crystal, space group, system, lab value, method, result
Ce4UO10, I4/m, -, -, DFT-HSE06, computed Eg (direct) 0.29 eV
ordered CuBr0.5Cl1.5, C2/m, -, -, DFT-HSE06, computed Eg (direct) 2.34 eV
Co2SiO4, Pnma, -, -, HSEsol, computed Eg (direct) 3.89 eV
NaInO2, R-3m, -, "band gap = 3.9 eV (rhombohedral delafossite, powder, diffuse reflectance spectroscopy)", HSEsol, computed Eg (direct) 3.74 eV
F9Li5Mg2O2Sr2, P4mm, -, -, DFT-r2SCAN, computed Eg (direct) 3.96 eV
AsCsRb2S4, I-42m, -, -, r2SCAN+rVV10, computed Eg (direct) 2.46 eV
PbCuCmSe3, Cmcm, -, -, r2SCAN+rVV10, computed Eg (direct) 1.58 eV
Cl8Cu2TcTl, P-1, -, -, r2SCAN+U+rVV10, computed Eg (direct) 0.37 eV; computed band gap including spin-orbit coupling 0.37 eV
AsP, P-3m1, -, "AsP (alloy, Cmce): band gap = 0.23 eV (FTIR absorption); P0.5As0.5 (alloy, Cmce): band gap = 0.26 eV (absorption edge from polarised infrared reflection)", DFT-HSE06, computed Eg (direct) 1.87 eV; computed band gap including spin-orbit coupling 0.24 eV; computed direct band gap with SOC 1.86 eV
sodium ferrite (NaFeO2), Pna21, -, -, DFT-HSE06, computed Eg (direct) 4.68 eV
RbNaAuH3, P63/mmc, -, -, DFT-r2SCAN, computed Eg (direct) 2.64 eV; computed band gap including spin-orbit coupling 2.23 eV
As4S7Sn, P-3m1, -, -, HSE06+D3, computed Eg (direct) 0.81 eV; mass per unit volume 4.49 g/cc; decomposition energy ΔEd (compound minus competing phases) 134 meV per atom
PRuSb, Pmn21, -, -, DFT-HSE06, computed Eg (direct) 1.31 eV; computed band gap including spin-orbit coupling 0.61 eV; computed direct band gap with SOC 1.28 eV
F4FeSr, C2/c, -, -, DFT-HSE06, computed Eg (direct) 3.92 eV
antimony oxychloride (SbOCl), C2/m, -, -, DFT-HSE06, computed Eg (direct) 4.02 eV; computed band gap including spin-orbit coupling 3.90 eV; computed direct band gap with SOC 3.99 eV
Ca2AsP, P-6m2, -, -, DFT-HSE06, computed Eg (direct) 0.77 eV; computed band gap including spin-orbit coupling 0.71 eV
Ga4HgSb4Te, R3m, -, -, DFT-HSE06, computed Eg (direct) 0.45 eV; mass per unit volume 6.04 g/cc; decomposition energy ΔEd (compound minus competing phases) 7 meV per atom
In2S3TeZn, Pm, -, -, DFT-HSE06, computed Eg (direct) 0.36 eV
GaHfO6Sb, P42nm, -, -, DFT-HSE06, computed Eg (direct) 4.33 eV; computed band gap including spin-orbit coupling 4.33 eV; computed direct band gap with SOC 4.33 eV
SnSb2Se5, P1, -, -, r2SCAN+rVV10, computed Eg (direct) 1.71 eV; computed band gap including spin-orbit coupling 1.46 eV
As5Cs2Ga3O18, C2/c, -, -, DFT-HSE06, computed Eg (direct) 4.82 eV; computed band gap including spin-orbit coupling 4.76 eV
Ce2K3S6Ti, C2/m, -, -, DFT-HSE06, computed Eg (direct) 2.25 eV
ZnO, P3m1, -, ZnO (P63mc): band gap = 3.4 eV (298 K); ZnO (phase not stated): band gap = 3.4 eV (Zn-excess phosphor), DFT-HSE06, computed Eg (direct) 2.45 eV; computed band gap including spin-orbit coupling 2.43 eV
beryllium silicate (Be2SiO4), Pmn21, -, "Be2SiO4 (R-3): band gap = 8.5 eV (single crystal, 300 K, estimate from VUV reflection and luminescence excitation spectra)", DFT-HSE06, computed Eg (direct) 8.12 eV
Ag2Cl3Rb, Cmcm, -, -, DFT-HSE06, computed Eg (direct) 3.54 eV; computed band gap including spin-orbit coupling 3.52 eV
O24P6V5W, P1, -, -, DFT-HSE06, computed Eg (direct) 1.63 eV
O5SiSnSr, C2/c, -, -, GW (G0W0@r2SCAN), computed Eg (direct) 6.28 eV; quasiparticle renormalization factor Z at the VBM 0.79; CBM quasiparticle weight Z 0.85; computed band gap including spin-orbit coupling 6.06 eV; computed direct band gap with SOC 6.28 eV
CsCu2I3, Cmcm, r2SCAN+rVV10 optimized structure, -, PBE0, computed Eg (direct) 3.92 eV
F5K3Zn, I4/mcm, -, -, DFT-r2SCAN, computed Eg (direct) 5.10 eV
tetrahydroxydiboron (H4B2O4), P21/c, -, -, DFT-HSE06, computed Eg (direct) 6.32 eV; computed band gap including spin-orbit coupling 6.31 eV
CdMg2S2Se, Cmc21, -, -, DFT-HSE06, computed Eg (direct) 3.45 eV
N3Sc2Y, Immm, -, -, DFT-HSE06, computed Eg (direct) 1.59 eV; computed band gap including spin-orbit coupling 0.95 eV